Within r2SCAN+rVV10, a substitutionally disordered alloy of MgZnTe (Mg fraction 0.378) (F-43m, cubic) is found to have a volume of 30.0 Å³/atom.
columbite-type cadmium metaniobate was studied in r2SCAN meta-GGA, where its volume equals 12.5 Å³/atom.
Within r2SCAN+D3(BJ), CuSiO₃ (copper(II) metasilicate) (Pmma, orthorhombic) (remark: not the ground state) is found to have a volume of 11.2 Å³/atom. As measured, CuSiO3 (R-3) has a volume of 15.50 Å³/atom (diffraction).
HfZrSn2Se8 (P-1) was studied in vdW-DF2, where its volume equals 29.4 Å³/atom.
Within r2SCAN meta-GGA, Ga₂Ce (P6/mmm, hexagonal) is found to have a volume of 22.6 Å³/atom.
Within r2SCAN+rVV10, V2O3(SeO4)2 (C2/c) is found to have a volume of 12.6 Å³/atom.
Within DFT (PBEsol), GaIn₂N₂As (P3m1, trigonal) is found to have a volume of 17.6 Å³/atom.
Within r2SCAN meta-GGA, SrPd4Pt2 (I4/mmm) is found to have a volume of 17.4 Å³/atom.
FeScSi (Pnma, orthorhombic) was studied in r2SCAN meta-GGA, where its volume equals 15.4 Å³/atom.
Zn₃NiBa (Cmcm, orthorhombic) was studied in r2SCAN meta-GGA, where its volume equals 19.6 Å³/atom.
Within r2SCAN meta-GGA, CoV₅Si₂ (P-4m2, tetragonal) is found to have a volume of 12.3 Å³/atom.
Within r2SCAN meta-GGA, Ga₃FeLa₂ (P6₃/mmc, hexagonal) is found to have a volume of 21.0 Å³/atom.
Within r2SCAN meta-GGA, Cu2ZnSiSe4 (Pmn21) is found to have a volume of 21.1 Å³/atom.
Within DFT (PBEsol), Al₂GaP₃ (Imm2, orthorhombic) (under biaxial strain of +3% in the (001) plane) is found to have a volume of 20.9 Å³/atom.
Sn₂RaCl₆ (C2/m, monoclinic) was studied in r2SCAN+rVV10, where its volume equals 30.2 Å³/atom.
Zn₄AgBa₅ (P4/mmm, tetragonal) was studied in r2SCAN meta-GGA, where its volume equals 34.1 Å³/atom.
Within MACE-MPA-0 (machine-learned potential), Ni₂Co₂PtFe₂ (C2/m, monoclinic) is found to have a volume of 12.1 Å³/atom.
CsPbBF₄Br₂ (P-4m2, tetragonal) was studied in r2SCAN+rVV10, where its volume equals 23.4 Å³/atom.
Ni₅Co₄Fe₃ (P4/mmm, tetragonal) was studied in DFT (PBEsol), where its volume equals 10.7 Å³/atom.
Within DFT (PBEsol), Ca₄Cs₄SbPAs₂ (I4mm, tetragonal) is found to have a volume of 36.8 Å³/atom.
Sn2GeSe6 (R-3) was studied in vdW-DF2, where its volume equals 28.6 Å³/atom.
Ni₄DyP₃ (P4/mmm, tetragonal) was studied in r2SCAN meta-GGA, where its volume equals 13.0 Å³/atom.
Within r2SCAN+SOC, La₃NAs₂ (Immm, orthorhombic) is found to have a volume of 25.9 Å³/atom.
Fe₂CaSrO₅ (Pna2₁, orthorhombic) was studied in r2SCAN+U, where its volume equals 13.0 Å³/atom.
CeNa₅S₄ (Immm, orthorhombic) was studied in r2SCAN+rVV10, where its volume equals 24.7 Å³/atom.
SnNi (C2/m, monoclinic) was studied in DFT-LDA, where its volume equals 15.7 Å³/atom. In experiments on SnNi (P63/mmc), the volume is 18.18 Å³/atom (diffraction).
Lu2S3 (R-3) was studied in r2SCAN meta-GGA, where its volume equals 24.5 Å³/atom.
Within r2SCAN meta-GGA, SnRhSb (F-43m, cubic) is found to have a volume of 21.8 Å³/atom.
AcPdRuO6 (P-31c) was studied in r2SCAN meta-GGA, where its volume equals 14.1 Å³/atom.
10H-zinc(II) sulfide was studied in r2SCAN meta-GGA, where its volume equals 19.6 Å³/atom. When it is measured, the volume is 19.76 Å³/atom (10-layer polytype, diffraction).
Within r2SCAN meta-GGA, In₅Cu₂La (Immm, orthorhombic) is found to have a volume of 22.3 Å³/atom.
Ac₂SeH₄ (R-3m, rhombohedral) was studied in DFT (PBEsol), where its volume equals 16.7 Å³/atom.